DFT results

We ran AMSET without the carriers' screening of phonons (r²SCAN's bands fitted to HSE06's, with spin-orbit coupling) on LaAgOTe (P4/nmm) and found that its relative contribution of polar optical phonons to hole scattering in the pure crystal at 900 K is 98 %, its p-type power factor anisotropy at 900 K (AMSET, best-axis peak over worst-axis value at the same doping) is 28.3, its doping-optimised p-type AMSET power factor along the most favourable axis at 900 K is 8.0 μW/(cm K²), its hole conductivity σ_p from AMSET (10¹⁹ holes/cm³, 900 K) is 10 S/cm and its AMSET-calculated mobility at 900 K for a hole concentration of 10¹⁹ cm⁻³ is 6 cm2/V·s.

When Ti₂Se (P6₃/mmc) (-3.6% biaxial strain in the (0001) plane) is calculated with DFT-LDA, the lowest Γ-point phonon frequency excluding acoustic modes (imaginary reported as negative) is 96.08 cm-1.

We ran DFT (r2SCAN) on the (10-11) Ba₄HfO₆ surface (R-3c) (outermost layer O, subsurface 2 Ba, from the bulk band edges) and found that its conduction band minimum below the vacuum level is -0.28 eV.

When Cs₂Cd₂Te₂S (C2/m) is calculated with r²SCAN+rVV10, the compression modulus is 21 GPa.

We ran hybrid DFT (HSE06) on the (001) Cu₂NiSiO₅ surface (C2/m) (outermost layer Cu, subsurface 2 O, from the bulk band edges) and found that its E_vac − E_VBM is 6.72 eV.

We ran HSE06 with spin–orbit coupling on holes in Sr₂InTaO₆ (Fm-3m) and found that its peak relaxation-time-normalized power factor at room temperature is 38 ×10¹⁰ W/(m K² s), its peak relaxation-time-normalized power factor at 600 K is 79 ×10¹⁰ W/(m K² s) and its peak relaxation-time-normalized power factor at 900 K is 99 ×10¹⁰ W/(m K² s).

When BaCaPt₂Zn₂ (P-3m1) is calculated with DFT (r2SCAN), the hyperbolic spectral bandwidth Δ(ħω) is 0.00 eV and the mean interband ε″ (800–2500 nm) is 23.

When TiSnS₄ (C2/m) is calculated with r²SCAN+rVV10, the average QTAIM charge of Ti is 1.90 e, the average QTAIM charge of Sn is 1.71 e and the average QTAIM charge of S is -0.90 e.

When the (010) Cs₁₆Rb₈La₈H₄OF₄₂ surface (P1) is calculated with DFT (r2SCAN), the surface energy is 0.26 J/m².

When CdTe(110) [F-43m] covered by MgAg(110) [Pm-3m] is calculated with r²SCAN+rVV10, the shortest film–substrate distance is 2.76 Å and the interfacial dipole shift is -0.22 eV.

When Ni₃Se₄O₁₀Cl₂ (C2/m) is calculated with r²SCAN+U, the stiffness matrix element C44 is 33.6 GPa, the stiffness matrix element C55 is 33.3 GPa, the stiffness matrix element C66 is 26.6 GPa, the stiffness matrix element C15 is 6.2 GPa, the stiffness matrix element C25 is 9.4 GPa and the stiffness matrix element C35 is 11.7 GPa.

When CoFeAlO₄ (P4₁22) is calculated with r²SCAN+U, the O 2p orbital occupancy per atom is 5.2 and the occupied O 2p band centre relative to the VBM is -3.76 eV.

We ran PBEsol, with HSE06's band energies on CaPo (Fm-3m) (carriers: electrons) and found that its μ_n from full matrix elements, maximum over axes is 120 cm2/V·s, its weighted electron mobility μ(m*_DOS/m_e)^(3/2) is 100 cm2/V·s, its τ_m (electrons) is 24 fs, its absolute value of the Seebeck coefficient S at n = 10¹⁸ cm⁻³ (n-type, same model) is 440 μV/K, its acoustic phonon contribution to electron resistivity (to the nearest 5%) is 0.00 % and its conduction-band density-of-states mass from the HSE06 band structure is 0.88 m₀.

When monoclinic HfO2 (P21/c) (at 6 GPa) is calculated with DFT (PBEsol), the lowest Γ-point phonon frequency excluding acoustic modes (imaginary reported as negative) is 133.6 cm-1, the direction-averaged lattice contribution to the thermal conductivity at room temperature is 15.85 W/(m K) and the isotopically pure lattice thermal conductivity κ_pure at room temperature, averaged over x, y and z is 15.92 W/(m K). When HfO2 (monoclinic, P21/c) at ambient pressure is measured, the thermal conductivity is 1.14 W/(m K).

We ran DFT (r2SCAN) on the (10-11) Ir₃S₈ surface (R-3) and found that its molecular CH₄ adsorption energy (DFT, r2SCAN) is -0.11 eV.

When the 119Sn Mössbauer spectrum of Sr₂AgSn (Fm-3m) is calculated with DFT (r2SCAN), the tin isomer shift referenced to SnO₂ or CaSnO₃ is 2.03 mm/s and the quadrupole splitting ΔE_Q of Sn is 0.00 mm/s.

We ran r²SCAN+rVV10 with HSE06 band edges on a missing Zn atom in ZnBeTe₂ (Pmn2₁) (in the growth that favours it most) (remark: further charges may be stable) and found that its E_form at the VBM (q = -1) is 2.01 eV and its E_form at the VBM (q = -2) is 2.60 eV.

We ran DFT (r2SCAN) on LaIrSi (P4/nmm) and found that its volume is 22.1 Å^3/atom. In experiments on LaIrSi (P213), the volume is 21.47 Å³/atom (diffraction).

We ran DFT (r2SCAN) on cubic scandium mononitride and found that its volume is 11.4 Å^3/atom. When ScN (Fm-3m) is measured, the volume is 11.39 Å³/atom (diffraction).

When electrons in TiCoRuAl (F-43m) is calculated with r²SCAN with spin–orbit coupling (remark: The undoped crystal's own electrons and holes change the coefficient by 10 μV/K or more up to 10¹⁹ per cm³ at 300 K, up to 10²⁰ at 600 K and up to 10²¹ at 900 K, and the second set's often at heavier doping and lower temperature too. Those values, of which some even have their sign reversed, hang on the gap, and on giving electrons and holes the same relaxation time. HSE06 gives these bands a gap of 0.80 eV), the thermoelectric power at 600 K and a carrier density of 1e+18 cm⁻³ is -1 μV/K, the thermoelectric power at 600 K and a carrier density of 1e+19 cm⁻³ is -31 μV/K, the thermoelectric power at 600 K and a carrier density of 1e+20 cm⁻³ is -209 μV/K and the thermoelectric power at 600 K and a carrier density of 1e+21 cm⁻³ is -132 μV/K.

When AgCu₈ (P-31m) (+1% uniaxial strain along [1-100]) is calculated with DFT (r2SCAN), the energy difference ΔE with respect to the unstrained lattice is 0.585 meV per atom and the longitudinal stress in uniaxial tension (+) or compression (−) is 1.606 GPa.

When Ga4NAs3 (Cm) (+2.25% shear strain between [010] and [100]) is calculated with GFN1-xTB (tight binding), the energy difference ΔE with respect to the unstrained lattice is 0.841 meV per atom and the τ_shear is 0.577 GPa.

We ran r²SCAN with HSE06 band edges on a native O interstitial in monoclinic aluminium niobate (in the growth that favours it most) and found that its defect formation energy with E_F halfway between the VBM and CBM is 2.44 eV.

We ran DFT (r2SCAN) on NaAmS₂ (R-3m) and found that its ε″ (interband, 3 eV) is 2.8 and its ε″ (interband, 5 eV) is 4.9.